Simulation summary

NiS2 (space group P6_3mc) | HISS | computed electronic band gap: 0.00 eV; vs lab value: NiS2 (vaesite, Pa-3): band gap = 0.3 eV (300 K, approximate value)
InCmSe2 (space group R-3m) | HSE06 | computed electronic band gap: 1.24 eV
(H3O)Br·H2O (space group P2_1/c) | HSE06 | computed electronic band gap: 5.72 eV
Zr2SiC (space group P63/mmc) | WC | computed electronic band gap: 0.00 eV
Sr2LaTaO6 (space group C2/m) | HSE06 | computed electronic band gap: 5.14 eV
Al3Ti2V4 (space group C2/m) | r²SCAN | computed electronic band gap: 0.00 eV
LaPPt2Sn (space group P4/nmm) | HSE06 | computed electronic band gap: 0.00 eV
Cu3V (space group Pm-3m) | SCAN | computed electronic band gap: 0.00 eV
CoPu2 (space group P-62m), +3.6% biaxial strain in the (0001) plane | LDA | computed electronic band gap: 0.00 eV
La2MnO6Sr (space group C2) | r2SCAN+U | computed electronic band gap: 2.69 eV
PbSnS2, (10-10) film, about 8 Å thick ({211} on the underlying cubic axes), with Zn for the outermost Pb | r²SCAN | computed electronic band gap: 0.70 eV
O4PtTe (space group C2/c) | HSE06 | computed electronic band gap: 2.05 eV
BiMg16As7N24 (space group Pm) | r2SCANh | computed electronic band gap: 3.20 eV
(11-20) Ge2V surface (space group P6_222), 6.3 Å film | r2SCAN+D3(BJ)-ATM | computed electronic band gap: 0.00 eV
Ga5InP6 (space group P3m1) | BLYP+D3 | computed electronic band gap: 0.93 eV
CaMnO6SrTi (space group P4mm) | HSE06 | computed electronic band gap: 1.76 eV
CuGeO3 (space group P2_1/c) | HSE06 | computed electronic band gap: 3.37 eV; vs lab value: CuGeO3 (orthorhombic chain germanate, Pmma): band gap = 3.5 eV (optical absorption)
CsAsTe2 (space group R3m) | HSE06 | computed electronic band gap: 1.17 eV
HgS2Zn (space group R3m) | r2SCANh | computed electronic band gap: 1.36 eV
Mo4AlSnC2 (space group P-6m2), on the lattice of Nb4AlSnC2 | LDA | computed electronic band gap: 0.00 eV
Cs4AuSF (space group I4mm) | HSE06 | computed electronic band gap: 2.44 eV
MgVSiO4 (space group Imma) | HSE06 | computed electronic band gap: 3.91 eV
Y2ScGe2 (space group P4/mbm), (100) surface, 7.3 Å film | LDA | computed electronic band gap: 0.00 eV
Ba2In2Se5 (space group Pbca) | HSE06 | computed electronic band gap: 2.35 eV